Task: estimate the PET-OMAD-S (machine-learned potential) result for Ag$_{2}$AuNi$_{3}$Pd$_{3}$Sn$_{6}$ (space group R3) (+2% biaxial strain in the (10-10) plane).
Answer: volume per atom 18.0 A^3/atom

Task: estimate the rev-vdW-DF2 result for Ti3HCl5 (space group P31m).
Answer: volume per atom 19.0 A^3/atom

Task: estimate the r2SCAN meta-GGA result for AsNiPt$_{5}$ (space group P4/mmm).
Answer: volume per atom 15.5 A^3/atom

Task: estimate the DFT (PBEsol) result for In$_{3}$P$_{2}$Sb (space group P-4m2).
Answer: volume per atom 28.2 A^3/atom

Q: What does r2SCAN meta-GGA give for BaCsNp$_{2}$O$_{7}$ (space group P4/mmm)?
A: The volume per atom is 18.5 A^3/atom.

Q: What does r2SCAN meta-GGA give for IrMoNbRu (space group Pmmm)?
A: The volume per atom is 15.2 A^3/atom.

Q: What does r2SCAN meta-GGA give for AlCa$_{2}$CuIr (space group Imm2)?
A: The volume per atom is 20.7 A^3/atom.

Task: estimate the DFT (PBEsol) result for Cs$_{2}$Pd$_{2}$PtSe$_{4}$ (space group Fmmm).
Answer: volume per atom 28.4 A^3/atom

Q: What does PET-MAD-S 1.6 (machine-learned potential) give for CdN$_{2}$Si (space group I-42d)?
A: The volume per atom is 11.8 A^3/atom.

Q: What does r2SCAN meta-GGA give for BiFe$_{2}$Y$_{6}$ (space group Immm)?
A: The volume per atom is 27.1 A^3/atom.

Q: What does r2SCAN+rVV10 give for CuDyEuS$_{3}$ (space group Pnma)?
A: The volume per atom is 20.8 A^3/atom.

Q: What does DFT (PBEsol) give for wolframite-type scandium niobate (space group P2/c)?
A: The volume per atom is 11.5 A^3/atom.

Task: estimate the r2SCAN meta-GGA result for Au$_{4}$La$_{2}$SnZn (space group P-3m1).
Answer: volume per atom 23.2 A^3/atom

Q: What does r2SCAN+rVV10 give for C14H10O5 (space group C2/c)?
A: The volume per atom is 9.6 A^3/atom.

Q: What does DFT (PBEsol) give for NpH2 (space group Fm-3m) (remark: not the ground state)?
A: The volume per atom is 11.3 A^3/atom.

Q: What does HSE06 hybrid DFT give for Pb2SnSSe2 (space group Imm2)?
A: The volume per atom is 27.9 A^3/atom.

Q: What does r2SCAN meta-GGA give for BCHf$_{2}$ (space group Cmcm)?
A: The volume per atom is 12.8 A^3/atom.

Q: What does r2SCAN+D3(BJ) give for C$_{12}$H$_{4}$I$_{4}$O$_{2}$S$_{4}$ (space group P-1) (at 1.5 GPa)?
A: The volume per atom is 15.5 A^3/atom.
Experimentally, C12H4I4O2S4 (P-1) at ambient pressure has a volume of 17.76 Å³/atom (300 K, diffraction).

Q: What does r2SCAN meta-GGA give for In$_{2}$NiPt$_{2}$ZnZr$_{3}$ (space group Amm2)?
A: The volume per atom is 18.1 A^3/atom.

Task: estimate the r2SCAN meta-GGA result for GeRh$_{4}$VZn$_{2}$ (space group P4/mmm).
Answer: volume per atom 13.4 A^3/atom

Task: estimate the MACE-MPA-0 (machine-learned potential) result for NiPdZn$_{10}$ (space group Imm2).
Answer: volume per atom 14.0 A^3/atom

Q: What does r2SCAN meta-GGA give for Bi$_{7}$Cu$_{4}$S$_{12}$ (space group C2/m)?
A: The volume per atom is 23.3 A^3/atom.
In experiments on it, the volume is 22.27 Å³/atom (diffraction).

Q: What does HSE06+D3 give for C$_{5}$N$_{4}$ (space group R3c) (+1% biaxial strain in the (11-20) plane)?
A: The volume per atom is 15.3 A^3/atom.

Q: What does r2SCAN+U give for Ca$_{3}$FeLiO$_{6}$ (space group R-3c)?
A: The volume per atom is 11.3 A^3/atom.